Calculated properties

half-Heusler ScPdSb
functional: GW (G₀W₀@r²SCAN)
theoretical min. direct gap: 1.26 eV
quasiparticle weight at the valence band maximum: 0.74
spectral weight of the quasiparticle peak at the CBM: 0.74
theoretical min. direct gap (incl. SOC): 1.21 eV

Sr$_2$Si$_5$N$_8$ (space group Pmn2$_1$, no. 31)
functional: HSE06
theoretical min. direct gap: 4.51 eV
theoretical E$_{gap}$ with SO coupling: 4.46 eV
experiment: optical gap = 4.4 eV (approximate, reflection spectrum)

BaMnF$_4$ (barium manganese fluoride) (space group Cmc2$_1$, no. 36)
functional: r²SCAN+rVV10
theoretical min. direct gap: 3.36 eV

PbSiAs2 (space group I-42d)
functional: HSE06+D3
theoretical min. direct gap: 0.47 eV
crystallographic density D$_x$: 6.85 g/cm^3

RbTlSiSeS$_2$ (space group C2/m, no. 12)
functional: HSE06
theoretical min. direct gap: 3.15 eV
theoretical E$_{gap}$ with SO coupling: 2.78 eV
theoretical min. direct gap (incl. SOC): 2.97 eV

Ba$_5$SiSb$_2$ (space group Pnma, no. 62)
functional: r²SCAN+rVV10
theoretical min. direct gap: 0.76 eV
theoretical E$_{gap}$ with SO coupling: 0.71 eV

Bi$_4$O$_7$ (space group P-1, no. 2)
functional: HSE06
theoretical min. direct gap: 2.32 eV
experiment: band gap = 1.89 eV (optical gap quoted from earlier work)

MgMn$_4$O$_8$ (space group Pc, no. 7)
functional: HSE06
theoretical min. direct gap: 2.28 eV